{"formula": "ZnAl4As4S", "sg": "R3m", "case": "+2.4% biaxial strain in the (0001) plane", "xc": "r2SCAN+D3(BJ)-ATM", "volume [Å3/atom]": 23}
{"formula": "Ge1 Hf2 O8 Zr1", "sg": "Cm, no. 8", "xc": "DFT-PBEsol", "volume [Å3/atom]": 13}
{"formula": "I8 Mn1 Tl6", "sg": "P-31m, no. 162", "xc": "r2SCAN+U+rVV10", "volume [Å3/atom]": 40}
{"formula": "copper indium selenide", "sg": "I-42m, no. 121", "observed": "CuInSe2 (I-42d): volume = 24.30 Å³/atom (293 K, diffraction)", "xc": "OFR2", "volume [Å3/atom]": 26}
{"formula": "Gd6 I10 Ir1", "sg": "P-1, no. 2", "xc": "r2SCAN+rVV10", "volume [Å3/atom]": 38}
{"formula": "Cd1 Hg1 Te2", "sg": "P4/mmm, no. 123", "case": "(1,1) superlattice", "xc": "DFT (LDA)", "volume [Å3/atom]": 26}
{"formula": "CaAgZnSi2", "sg": "F222", "case": "I-4m2 order", "xc": "DFT-PBEsol", "volume [Å3/atom]": 18}
{"formula": "Ga2 Y1 Zn2", "sg": "I4/mmm, no. 139", "xc": "vdW-DF3-opt2", "volume [Å3/atom]": 18}
{"formula": "Nb1 Rh2 Zn1", "sg": "Fmmm, no. 69", "xc": "DFT-PBEsol", "volume [Å3/atom]": 14}
{"formula": "Ge1 Si2", "sg": "Imma, no. 74", "case": "+1% [010] uniaxial strain", "xc": "PET-OMat-S (machine-learned potential)", "volume [Å3/atom]": 22}
{"formula": "C24H36N2O6", "sg": "P-1, no. 2", "xc": "r2SCAN+rVV10", "volume [Å3/atom]": 8}
{"formula": "S1 Sb3 Sc1 Se4 Te1", "sg": "Pm, no. 6", "xc": "MACE-MPA-0+D3(BJ) (machine-learned potential)", "volume [Å3/atom]": 26}
{"formula": "La11 O26 V4", "sg": "P1, no. 1", "xc": "r2SCAN+U", "volume [Å3/atom]": 16}
{"formula": "B1 Hf2", "sg": "R-3m, no. 166", "xc": "DFT-PBEsol", "volume [Å3/atom]": 16}
{"formula": "Er1 I1 Se1", "sg": "Pmmn, no. 59", "xc": "r2SCAN+D3(BJ)", "remark": "not the ground state", "volume [Å3/atom]": 35}
{"formula": "monoclinic aluminium niobate", "sg": "C2/m, no. 12", "case": "+0.75% [010] uniaxial strain", "xc": "r2SCAN+D3(BJ)", "volume [Å3/atom]": 12}